First-principles data

formula  space group  case  measured  functional  remark  result
ordered Bi2Te2.5S0.5  R-3m  -  -  HSE06  -  computed least direct gap 0.60 eV; computed band gap with spin-orbit coupling 0.19 eV
Sr2PdAl2Ga  P-6m2  -  -  PBEsol  -  bulk modulus 49 GPa
IrPt3Si2  P-4m2  -  -  PBEsol  -  volume 15 Å³ per atom
BaMgZn3  P42/mmc  -  -  r²SCAN  -  mean Bader charge (Ba) 1.16 e; mean Bader charge (Mg) 1.27 e; mean Bader charge (Zn) -0.81 e
manganite (MnO(OH))  -  -  -  r2SCAN+U  -  mean electron effective mass 2.40 electron masses
Cu(NO3)2  P-1  300 K  -  r2SCAN+rVV10  -  lattice thermal conductivity within one 100 nm grain (a) 5.6 W/(m K); lattice thermal conductivity within one 100 nm grain (b) 2.9 W/(m K); lattice thermal conductivity within one 100 nm grain (c) 1.0 W/(m K)
Mg2C3  C2/m  +1.2% uniaxial strain along [001]  -  r²SCAN  -  computed band gap 1.7 eV
C4H4BrCu3N6  P-1  -  -  r2SCAN+rVV10  -  hole mass (at 13° from [110]) 16 m_e; hole mass (at 10° from [1−10]) 19 m_e
monoclinic Y2SiO5(20-1) covered by orthorhombic Ni2Si(100)  -  -  -  r2SCAN+rVV10  -  shortest distance across 1.73 Å; interface dipole 1.60 eV
LaMo5  P4/mmm  -  -  r²SCAN  -  lowest optical phonon at the zone centre (negative if imaginary) 61.22 cm⁻¹
Pd4Au4Bi  I4/mmm  -  -  r²SCAN  -  states at the Fermi level per eV per atom of its element (Pd 4d) 0.29; states at the Fermi level per eV per atom of its element (Au 5d) 0.10; states at the Fermi level per eV per atom of its element (Bi 6s) 0.060; states at the Fermi level per eV per atom of its element (Bi 6p) 0.52
Y3InO  Pm-3m  -  -  r²SCAN  -  vibrational free energy (50 K) 32 meV/atom; vibrational free energy (100 K) 28 meV/atom; vibrational free energy (200 K) 8 meV/atom; vibrational free energy (298 K) -22 meV/atom; vibrational free energy (600 K) -158 meV/atom; vibrational free energy (1000 K) -397 meV/atom
Li5NBr2  Immm  +2.25% shear strain between [010] and [100]  -  PBEsol  -  lowest optical phonon at the zone centre (negative if imaginary) 79.27 cm⁻¹
ScHf6N  C2/c  dilute In solute  -  r²SCAN  -  heat of solution of In -0.59 eV; heat of solution of In at saturation 1.25 eV; change of volume by one atom of In -3.0 Å³
RbYCuCl5  C2/c  -  -  r2SCAN+rVV10 shifted to the HSE06 gap  -  onset of direct absorption at 1 per μm 3.99 eV; computed onset above band gap 0.08 eV; onset of direct absorption at 10 per μm 4.42 eV; direct absorption at 589 nm 0.00 per μm; efficiency of an ideal solar cell 0.5 μm thick by direct absorption 0.0 %
La2NiCu  Amm2  -  -  PBEsol  -  transverse speed of sound in a polycrystal 1.330 km/s; elastic Debye temperature 157.6 K
CaLa2O4  Fd-3m  -  -  MS1  -  mean electron effective mass 0.90 electron masses
SnS  Imm2  +1% uniaxial strain along [001]  -  vdW-DF3-opt1  -  energy relative to the unstrained cell 0.438 meV/atom; uniaxial stress, positive in tension 0.603 GPa
V12RuGe3  Pmmm  -  -  r²SCAN  -  field gradient Vzz (Ru) 2.03 ×10²¹ V/m²; field gradient's asymmetry (Ru) 0.78; quadrupole coupling size (Ru) 22.6 MHz; highest NQR line (Ru) 6.19 MHz
Cu2O  Cmcm  -  Cu2O (cuprite, Pn-3m): highest zone-centre phonon = 605 cm⁻¹ (single crystal, infrared reflectance with Kramers-Kronig transformation)  r²SCAN  has imaginary modes; without LO-TO splitting  highest zone-center phonon frequency 672 cm⁻¹
Cd3Te2S  P3m1  hole transport  -  r2SCAN + SOC  The undoped crystal's own electrons and holes change the coefficient by 10 μV/K or more up to 10¹⁸ per cm³ at 600 K and up to 10¹⁹ at 900 K, and the second set's often at heavier doping and lower temperature too. Those values, of which some even have their sign reversed, hang on the gap, and on giving electrons and holes the same relaxation time. r2SCAN usually makes a gap too narrow. HSE06 gives these bands a gap of 0.70 eV  Seebeck coefficient at 900 K (doping 1e+18 per cm³) -74 μV/K; Seebeck coefficient at 900 K (doping 1e+19 per cm³) 246 μV/K; Seebeck coefficient at 900 K (doping 1e+20 per cm³) 168 μV/K; Seebeck coefficient at 900 K (doping 1e+21 per cm³) 88 μV/K
CaZnNp2O8  Cmmm  -  -  r²SCAN  -  hole mass (along a) 20 m_e; hole mass (along c) 46 m_e; hole mass (along b) 47 m_e
Hf(AsO4)F  C2/m  -  -  r²SCAN  without LO-TO splitting  highest zone-center phonon frequency 970 cm⁻¹
Zn3BeSe4  I-42m  -  -  r²SCAN  -  bulk modulus 69 GPa
TlBiS2  R-3m  -  -  r2SCAN+rVV10  -  field gradient Vzz (S) -0.46 ×10²¹ V/m²; field gradient's asymmetry (S) 0.00; quadrupole coupling size (S) 0.775 MHz; highest NQR line (S) 0.387 MHz
SmPdGa  Pnma  -  -  r²SCAN  -  resistivity times mean free path along worst axis 26.7 ×10⁻¹⁶ Ω m²
Tl2SeI2Br4  I4/m  -  -  r2SCAN+rVV10 shifted to the HSE06 gap  -  refractive index at long wavelengths 2.73; electronic permittivity 7.43; refractive index at 589 nm 3.27; birefringence at long wavelengths 0.275; birefringence at 589 nm 0.741; onset of direct absorption at 1 per μm 2.29 eV
hexagonal GaS(0001) covered by cubic GeTe(100)  -  -  -  r2SCAN+rVV10  -  work of separation 0.30 J/m²; shortest distance across 3.67 Å; interface dipole 0.03 eV
Ca6MoO8  I4/mmm  -  -  r2SCAN+U  -  nearest neighbours (Mo–O) 2.05 Å; nearest neighbours (Ca–O) 2.36 Å
monoclinic EuI2  -  300 K  -  r2SCAN+rVV10  -  frequency below which heat is carried (50%) 22 cm-1; frequency below which heat is carried (90%) 77 cm-1
Li2ThTe3  C2/m  -  -  r2SCAN+rVV10 shifted to the HSE06 gap  -  computed onset above band gap 0.51 eV; onset of direct absorption at 10 per μm 2.67 eV; direct absorption at 589 nm 0.032 per μm; efficiency of an ideal solar cell 0.5 μm thick by direct absorption 12.1 %
C8H6Cl3NO  Pc  -  -  r2SCAN+rVV10  -  elastic constant (C46) 1.8 GPa